Calculated properties

PET-MAD, harmonic, on a structure that the potential relaxed and DFT didn't run on In2S3 (space group Cm), element: In finished: wavenumber of the lowest-lying q = 0 optical phonon computed with an ML potential (negative for an unstable mode) = 31 1/cm, MLIP highest zone-center phonon frequency without the non-analytical correction = 359 1/cm, minimum phonon frequency over cell-doubling q-points with a machine-learned interatomic potential (negative values denote imaginary frequencies) = 17 1/cm, wavenumber of the largest imaginary mode from a machine-learned force field (written as negative, 0 if absent) = 0 1/cm, highest phonon wavenumber calculated with a machine-learning force field = 369 1/cm, first moment of the normalised phonon DOS from a machine-learned potential = 190 1/cm [lab value: In2S3 (beta, I41/amd): highest zone-centre phonon 368 cm⁻¹ (300 K, Raman)]
a learned potential, harmonic, on a structure that the potential relaxed and DFT didn't run on LiBO2 (space group Pna21) finished: wavenumber of the lowest-lying q = 0 optical phonon computed with an ML potential (negative for an unstable mode) = 256 1/cm, MLIP highest zone-center phonon frequency without the non-analytical correction = 1150 1/cm, minimum phonon frequency over cell-doubling q-points with a machine-learned interatomic potential (negative values denote imaginary frequencies) = 164 1/cm, wavenumber of the largest imaginary mode from a machine-learned force field (written as negative, 0 if absent) = 0 1/cm, highest phonon wavenumber calculated with a machine-learning force field = 1275 1/cm, first moment of the normalised phonon DOS from a machine-learned potential = 630 1/cm
PET-MAD, harmonic (on a structure that the potential relaxed and DFT didn't) run on Cu7S8 (space group R-3m) finished: wavenumber of the lowest-lying q = 0 optical phonon computed with an ML potential (negative for an unstable mode) = 18 1/cm, MLIP highest zone-center phonon frequency without the non-analytical correction = 486 1/cm, minimum phonon frequency over cell-doubling q-points with a machine-learned interatomic potential (negative values denote imaginary frequencies) = 12 1/cm, wavenumber of the largest imaginary mode from a machine-learned force field (written as negative, 0 if absent) = 0 1/cm, highest phonon wavenumber calculated with a machine-learning force field = 486 1/cm, first moment of the normalised phonon DOS from a machine-learned potential = 200 1/cm
a learned potential, harmonic, on a structure that the potential relaxed and DFT didn't run on RbCdVSe4 (space group I-4), element: Rb finished: wavenumber of the lowest-lying q = 0 optical phonon computed with an ML potential (negative for an unstable mode) = 27 1/cm, MLIP highest zone-center phonon frequency without the non-analytical correction = 358 1/cm, minimum phonon frequency over cell-doubling q-points with a machine-learned interatomic potential (negative values denote imaginary frequencies) = 19 1/cm, wavenumber of the largest imaginary mode from a machine-learned force field (written as negative, 0 if absent) = 0 1/cm, highest phonon wavenumber calculated with a machine-learning force field = 371 1/cm, first moment of the normalised phonon DOS from a machine-learned potential = 138 1/cm
PET-MAD, harmonic, on a structure that the potential relaxed and DFT didn't run on Ir2NaAs2 (space group I4/mmm), element: Na finished: wavenumber of the lowest-lying q = 0 optical phonon computed with an ML potential (negative for an unstable mode) = 89 1/cm, MLIP highest zone-center phonon frequency without the non-analytical correction = 274 1/cm, minimum phonon frequency over cell-doubling q-points with a machine-learned interatomic potential (negative values denote imaginary frequencies) = -7 1/cm, wavenumber of the largest imaginary mode from a machine-learned force field (written as negative, 0 if absent) = -7 1/cm, highest phonon wavenumber calculated with a machine-learning force field = 274 1/cm
PET-OMat, harmonic, on a structure that the potential relaxed and DFT didn't run on LiAgF3 (space group Pca21) finished: wavenumber of the lowest-lying q = 0 optical phonon computed with an ML potential (negative for an unstable mode) = 34 1/cm, MLIP highest zone-center phonon frequency without the non-analytical correction = 513 1/cm, minimum phonon frequency over cell-doubling q-points with a machine-learned interatomic potential (negative values denote imaginary frequencies) = 14 1/cm, wavenumber of the largest imaginary mode from a machine-learned force field (written as negative, 0 if absent) = 0 1/cm, highest phonon wavenumber calculated with a machine-learning force field = 515 1/cm, first moment of the normalised phonon DOS from a machine-learned potential = 235 1/cm
PET-OMat, harmonic (on a structure that the potential relaxed and DFT didn't) run on HfCrRbF7 (space group Cm), element: Cr finished: wavenumber of the lowest-lying q = 0 optical phonon computed with an ML potential (negative for an unstable mode) = 20 1/cm, MLIP highest zone-center phonon frequency without the non-analytical correction = 628 1/cm, minimum phonon frequency over cell-doubling q-points with a machine-learned interatomic potential (negative values denote imaginary frequencies) = 16 1/cm, wavenumber of the largest imaginary mode from a machine-learned force field (written as negative, 0 if absent) = 0 1/cm, highest phonon wavenumber calculated with a machine-learning force field = 629 1/cm, first moment of the normalised phonon DOS from a machine-learned potential = 238 1/cm
a learned potential, harmonic, on a structure that the potential relaxed and DFT didn't run on GaPtPd4As (space group P4/mmm) finished: wavenumber of the lowest-lying q = 0 optical phonon computed with an ML potential (negative for an unstable mode) = 92 1/cm, MLIP highest zone-center phonon frequency without the non-analytical correction = 257 1/cm, minimum phonon frequency over cell-doubling q-points with a machine-learned interatomic potential (negative values denote imaginary frequencies) = -19 1/cm, wavenumber of the largest imaginary mode from a machine-learned force field (written as negative, 0 if absent) = -19 1/cm, highest phonon wavenumber calculated with a machine-learning force field = 291 1/cm
PET-OMAD, harmonic (on a structure that the potential relaxed and DFT didn't) run on ZnBa2Ge3 (space group Imm2) finished: wavenumber of the lowest-lying q = 0 optical phonon computed with an ML potential (negative for an unstable mode) = -37 1/cm, MLIP highest zone-center phonon frequency without the non-analytical correction = 238 1/cm, minimum phonon frequency over cell-doubling q-points with a machine-learned interatomic potential (negative values denote imaginary frequencies) = -39 1/cm, wavenumber of the largest imaginary mode from a machine-learned force field (written as negative, 0 if absent) = -39 1/cm, highest phonon wavenumber calculated with a machine-learning force field = 238 1/cm
a learned potential, harmonic, on a structure that the potential relaxed and DFT didn't run on Bi2PbTeO6 (space group Cmc21) finished: wavenumber of the lowest-lying q = 0 optical phonon computed with an ML potential (negative for an unstable mode) = 37 1/cm, MLIP highest zone-center phonon frequency without the non-analytical correction = 709 1/cm, minimum phonon frequency over cell-doubling q-points with a machine-learned interatomic potential (negative values denote imaginary frequencies) = 33 1/cm, wavenumber of the largest imaginary mode from a machine-learned force field (written as negative, 0 if absent) = 0 1/cm, highest phonon wavenumber calculated with a machine-learning force field = 714 1/cm, first moment of the normalised phonon DOS from a machine-learned potential = 268 1/cm
a learned potential, harmonic, on a structure that the potential relaxed and DFT didn't run on PdBi (space group Cmcm) finished: wavenumber of the lowest-lying q = 0 optical phonon computed with an ML potential (negative for an unstable mode) = 57 1/cm, MLIP highest zone-center phonon frequency without the non-analytical correction = 145 1/cm, minimum phonon frequency over cell-doubling q-points with a machine-learned interatomic potential (negative values denote imaginary frequencies) = -47 1/cm, wavenumber of the largest imaginary mode from a machine-learned force field (written as negative, 0 if absent) = -47 1/cm, highest phonon wavenumber calculated with a machine-learning force field = 149 1/cm
PET-MAD, harmonic, on a structure that the potential relaxed and DFT didn't run on KNa2PO4 (space group I-42m), element: Na finished: wavenumber of the lowest-lying q = 0 optical phonon computed with an ML potential (negative for an unstable mode) = 127 1/cm, MLIP highest zone-center phonon frequency without the non-analytical correction = 980 1/cm, minimum phonon frequency over cell-doubling q-points with a machine-learned interatomic potential (negative values denote imaginary frequencies) = 9 1/cm, wavenumber of the largest imaginary mode from a machine-learned force field (written as negative, 0 if absent) = 0 1/cm, highest phonon wavenumber calculated with a machine-learning force field = 1047 1/cm, first moment of the normalised phonon DOS from a machine-learned potential = 376 1/cm
a learned potential, harmonic, on a structure that the potential relaxed and DFT didn't run on Rb3GeF7 (space group P4/mbm), element: Rb finished: wavenumber of the lowest-lying q = 0 optical phonon computed with an ML potential (negative for an unstable mode) = 44 1/cm, MLIP highest zone-center phonon frequency without the non-analytical correction = 644 1/cm, minimum phonon frequency over cell-doubling q-points with a machine-learned interatomic potential (negative values denote imaginary frequencies) = -31 1/cm, wavenumber of the largest imaginary mode from a machine-learned force field (written as negative, 0 if absent) = -31 1/cm, highest phonon wavenumber calculated with a machine-learning force field = 662 1/cm
a learned potential, harmonic, on a structure that the potential relaxed and DFT didn't run on InNi2Y (space group Fm-3m) finished: wavenumber of the lowest-lying q = 0 optical phonon computed with an ML potential (negative for an unstable mode) = 111 1/cm, MLIP highest zone-center phonon frequency without the non-analytical correction = 207 1/cm, minimum phonon frequency over cell-doubling q-points with a machine-learned interatomic potential (negative values denote imaginary frequencies) = 70 1/cm, wavenumber of the largest imaginary mode from a machine-learned force field (written as negative, 0 if absent) = 0 1/cm, highest phonon wavenumber calculated with a machine-learning force field = 207 1/cm, first moment of the normalised phonon DOS from a machine-learned potential = 135 1/cm
PET-OMat, harmonic (on a structure that the potential relaxed and DFT didn't) run on MnCs2F5 (space group Cmc21) finished: wavenumber of the lowest-lying q = 0 optical phonon computed with an ML potential (negative for an unstable mode) = 35 1/cm, MLIP highest zone-center phonon frequency without the non-analytical correction = 562 1/cm, minimum phonon frequency over cell-doubling q-points with a machine-learned interatomic potential (negative values denote imaginary frequencies) = 20 1/cm, wavenumber of the largest imaginary mode from a machine-learned force field (written as negative, 0 if absent) = 0 1/cm, highest phonon wavenumber calculated with a machine-learning force field = 585 1/cm, first moment of the normalised phonon DOS from a machine-learned potential = 200 1/cm
a learned potential, harmonic, on a structure that the potential relaxed and DFT didn't run on Sn3BiF9 (space group R-3) finished: wavenumber of the lowest-lying q = 0 optical phonon computed with an ML potential (negative for an unstable mode) = 29 1/cm, MLIP highest zone-center phonon frequency without the non-analytical correction = 537 1/cm, minimum phonon frequency over cell-doubling q-points with a machine-learned interatomic potential (negative values denote imaginary frequencies) = -5 1/cm, highest phonon wavenumber calculated with a machine-learning force field = 539 1/cm
a learned potential, harmonic, on a structure that the potential relaxed and DFT didn't run on SnZrTe (space group P4/nmm), element: Te finished: wavenumber of the lowest-lying q = 0 optical phonon computed with an ML potential (negative for an unstable mode) = 83 1/cm, MLIP highest zone-center phonon frequency without the non-analytical correction = 222 1/cm, minimum phonon frequency over cell-doubling q-points with a machine-learned interatomic potential (negative values denote imaginary frequencies) = 47 1/cm, wavenumber of the largest imaginary mode from a machine-learned force field (written as negative, 0 if absent) = 0 1/cm, highest phonon wavenumber calculated with a machine-learning force field = 222 1/cm, first moment of the normalised phonon DOS from a machine-learned potential = 140 1/cm
a learned potential, harmonic, on a structure that the potential relaxed and DFT didn't run on Ta3YTe3 (space group P63/m), element: Te finished: wavenumber of the lowest-lying q = 0 optical phonon computed with an ML potential (negative for an unstable mode) = -26 1/cm, MLIP highest zone-center phonon frequency without the non-analytical correction = 185 1/cm, minimum phonon frequency over cell-doubling q-points with a machine-learned interatomic potential (negative values denote imaginary frequencies) = -17 1/cm, wavenumber of the largest imaginary mode from a machine-learned force field (written as negative, 0 if absent) = -26 1/cm, highest phonon wavenumber calculated with a machine-learning force field = 201 1/cm
a learned potential, harmonic, on a structure that the potential relaxed and DFT didn't run on BiPt2Sb (space group P-6m2) finished: wavenumber of the lowest-lying q = 0 optical phonon computed with an ML potential (negative for an unstable mode) = 63 1/cm, MLIP highest zone-center phonon frequency without the non-analytical correction = 182 1/cm, minimum phonon frequency over cell-doubling q-points with a machine-learned interatomic potential (negative values denote imaginary frequencies) = 27 1/cm, wavenumber of the largest imaginary mode from a machine-learned force field (written as negative, 0 if absent) = 0 1/cm, highest phonon wavenumber calculated with a machine-learning force field = 193 1/cm, first moment of the normalised phonon DOS from a machine-learned potential = 99 1/cm
a learned potential, harmonic, on a structure that the potential relaxed and DFT didn't run on ScGeH (space group Cmcm), element: H finished: wavenumber of the lowest-lying q = 0 optical phonon computed with an ML potential (negative for an unstable mode) = 95 1/cm, MLIP highest zone-center phonon frequency without the non-analytical correction = 927 1/cm, minimum phonon frequency over cell-doubling q-points with a machine-learned interatomic potential (negative values denote imaginary frequencies) = 67 1/cm, wavenumber of the largest imaginary mode from a machine-learned force field (written as negative, 0 if absent) = 0 1/cm, highest phonon wavenumber calculated with a machine-learning force field = 988 1/cm, first moment of the normalised phonon DOS from a machine-learned potential = 420 1/cm
a learned potential, harmonic, on a structure that the potential relaxed and DFT didn't run on Cu4Mg5Na2 (space group I4/mmm), element: Na finished: wavenumber of the lowest-lying q = 0 optical phonon computed with an ML potential (negative for an unstable mode) = 44 1/cm, MLIP highest zone-center phonon frequency without the non-analytical correction = 277 1/cm, minimum phonon frequency over cell-doubling q-points with a machine-learned interatomic potential (negative values denote imaginary frequencies) = 12 1/cm, wavenumber of the largest imaginary mode from a machine-learned force field (written as negative, 0 if absent) = 0 1/cm, highest phonon wavenumber calculated with a machine-learning force field = 283 1/cm, first moment of the normalised phonon DOS from a machine-learned potential = 156 1/cm
PET-MAD, harmonic (on a structure that the potential relaxed and DFT didn't) run on PbIrLi6 (space group P4/mmm), element: Li finished: wavenumber of the lowest-lying q = 0 optical phonon computed with an ML potential (negative for an unstable mode) = 68 1/cm, MLIP highest zone-center phonon frequency without the non-analytical correction = 424 1/cm, minimum phonon frequency over cell-doubling q-points with a machine-learned interatomic potential (negative values denote imaginary frequencies) = -32 1/cm, wavenumber of the largest imaginary mode from a machine-learned force field (written as negative, 0 if absent) = -32 1/cm, highest phonon wavenumber calculated with a machine-learning force field = 472 1/cm
PET-MAD, harmonic, on a structure that the potential relaxed and DFT didn't run on BaW2P2 (space group Amm2) finished: wavenumber of the lowest-lying q = 0 optical phonon computed with an ML potential (negative for an unstable mode) = 60 1/cm, MLIP highest zone-center phonon frequency without the non-analytical correction = 367 1/cm, minimum phonon frequency over cell-doubling q-points with a machine-learned interatomic potential (negative values denote imaginary frequencies) = 26 1/cm, wavenumber of the largest imaginary mode from a machine-learned force field (written as negative, 0 if absent) = 0 1/cm, highest phonon wavenumber calculated with a machine-learning force field = 376 1/cm, first moment of the normalised phonon DOS from a machine-learned potential = 195 1/cm
PET-MAD, harmonic, on a structure that the potential relaxed and DFT didn't run on Tl4RbCl5 (space group Pmn21) finished: wavenumber of the lowest-lying q = 0 optical phonon computed with an ML potential (negative for an unstable mode) = -11 1/cm, MLIP highest zone-center phonon frequency without the non-analytical correction = 174 1/cm, minimum phonon frequency over cell-doubling q-points with a machine-learned interatomic potential (negative values denote imaginary frequencies) = -11 1/cm, wavenumber of the largest imaginary mode from a machine-learned force field (written as negative, 0 if absent) = -11 1/cm, highest phonon wavenumber calculated with a machine-learning force field = 178 1/cm
PET-MAD, harmonic (on a structure that the potential relaxed and DFT didn't) run on CuZr2 (space group I4/mcm) finished: wavenumber of the lowest-lying q = 0 optical phonon computed with an ML potential (negative for an unstable mode) = 107 1/cm, MLIP highest zone-center phonon frequency without the non-analytical correction = 206 1/cm, minimum phonon frequency over cell-doubling q-points with a machine-learned interatomic potential (negative values denote imaginary frequencies) = 62 1/cm, wavenumber of the largest imaginary mode from a machine-learned force field (written as negative, 0 if absent) = 0 1/cm, highest phonon wavenumber calculated with a machine-learning force field = 206 1/cm, first moment of the normalised phonon DOS from a machine-learned potential = 132 1/cm